{"formula": "rhombohedral PdLiH3", "sg": "R-3c", "xc": "DFT (r2SCAN)", "computed band gap [eV]": 0.00}
{"formula": "AgGaOS", "sg": "P21/c", "xc": "DFT (r2SCAN)", "computed band gap [eV]": 1.26}
{"formula": "monoclinic SrCsPS4", "sg": "P21/m", "xc": "hybrid DFT (HSE06)", "computed band gap [eV]": 3.61}
{"formula": "monoclinic MnHg2F8", "sg": "C2/m", "xc": "hybrid DFT (HSE06)", "computed band gap [eV]": 3.65}
{"formula": "hexagonal germanium dioxide", "sg": "P-62c", "xc": "hybrid DFT (HSE06)", "computed band gap [eV]": 5.38, "measured": "GeO2 (rutile, P42/mnm): band gap = 4.68 eV (10 K, optical absorption)"}
{"formula": "Be3Zn2SeTe4", "sg": "R3m", "case": "-0.75% uniaxial strain along [11-20]", "xc": "hybrid DFT (HSE06)", "computed band gap [eV]": 2.17}
{"formula": "monoclinic C16H16N2O4Zn", "sg": "P2/c", "xc": "hybrid DFT (HSE06)", "computed band gap [eV]": 3.60}
{"formula": "Na8CeSi6O18", "sg": "R-3m", "xc": "hybrid DFT (HSE06)", "computed band gap [eV]": 3.95}
{"formula": "cubic GaSr2SbO6", "sg": "Fm-3m", "xc": "DFT (r2SCAN)", "computed band gap [eV]": 1.94, "measured": "GaSr2SbO6 (I4/m): band gap = 3.52 eV (powder, 295 K, diffuse reflectance)"}
{"formula": "chalcopyrite zinc tin arsenide", "case": "uniaxial [001] strain of -0.8%", "xc": "vdW-DF2", "computed band gap [eV]": 0.00, "measured": "unstrained ZnSnAs2 (I-42d): band gap = 0.73 eV"}
{"formula": "rhombohedral Nb3TaS8", "sg": "R-3m", "xc": "hybrid DFT (HSE06)", "computed band gap [eV]": 0.00}
{"formula": "YAl0.625V0.375O3", "sg": "Pnma", "case": "random substitutional alloy", "xc": "hybrid DFT (HSE06)", "computed band gap [eV]": 2.75}